{"formula": "Cs₂Ag₂PaTe₄ (cesium silver protactinium telluride)", "sg": "No. 21", "xc": "hybrid DFT (HSE06)", "calculated Eg [eV]": 2.41}
{"formula": "D019 Mg₃Al", "xc": "DFT (r2SCAN)", "L* value": 94, "color coordinate a*": 0.00, "colour coordinate b*": -1, "C*ab": 1}
{"formula": "SrCaCoN₂ (strontium calcium cobalt nitride)", "sg": "No. 12", "case": "at 300 kelvin", "xc": "DFT (r2SCAN)", "lattice contribution to the thermal conductivity parallel to a [W m⁻¹ K⁻¹]": 5.0, "phonon thermal conductivity along b [W m⁻¹ K⁻¹]": 7.1, "c-axis phonon thermal conductivity kph [W m⁻¹ K⁻¹]": 5.5}
{"formula": "Ac3NpO7", "sg": "Cmcm", "xc": "DFT (r2SCAN)", "Np atomic magnetic moment μ(Np) [μB]": 1.83}
{"formula": "SrMgPtGe₂ (strontium magnesium platinum germanide)", "sg": "No. 119", "xc": "PET-MAD-S 1.6 (machine-learned potential)", "V/N [Å³/atom]": 20.5}
{"formula": "Y2In", "sg": "P63/mmc", "xc": "DFT (r2SCAN)", "remark": "metallic, and in good metals electrons carry most of the heat", "Pugh ratio (K/G)": 1.92, "compressional wave velocity [km/s]": 4.11, "sound velocity vT (shear mode) [km/s]": 2.28, "Debye sound velocity vD [km/s]": 2.54, "Debye temperature θD [K]": 248, "κL,min [W m⁻¹ K⁻¹]": 0.52}
{"formula": "Ag₂PS₃", "sg": "No. 44", "xc": "optB88-vdW", "calculated Eg [eV]": 0.00}
{"formula": "Y2Au4GaAl3", "sg": "P-4m2", "xc": "DFT (r2SCAN)", "nearest-neighbour Au–Al distance [Å]": 2.45, "nearest-neighbour Au–Ga distance [Å]": 2.58, "nearest-neighbour Y–Au distance [Å]": 3.28}
{"formula": "intermetallic Fe₃CoGa", "sg": "No. 166", "case": "(101̄0) slab", "xc": "DFT (r2SCAN)", "surface energy per unit area [J m⁻²]": 2.37}
{"formula": "C₆H₈AgBF₄N₄", "sg": "No. 2", "xc": "r²SCAN+rVV10", "average Bader volume of Ag [Å^3]": 21.7, "average Bader volume of B [Å^3]": 1.0, "average Bader volume of C [Å^3]": 10.6, "average Bader volume of N [Å^3]": 12.6, "average Bader volume of H [Å^3]": 5.2, "average Bader volume of F [Å^3]": 15.3}
{"formula": "russellite Bi₂WO₆", "xc": "LAK", "ΔEf [eV/atom]": -1.90, "experimental value": "formation enthalpy = -1.659 eV/atom (oxide-melt solution calorimetry)"}
{"formula": "orthorhombic La₂Ti₂O₇", "sg": "No. 36", "xc": "DFT (r2SCAN)", "distance to the convex hull [meV/atom]": 7, "cohesive energy [eV/atom]": 7.01, "ρ_calc [g cm⁻³]": 5.78, "experimental value": "La2Ti2O7 (monoclinic layered perovskite, P21): density = 5.78 g/cm³ (theoretical density from unit cell)"}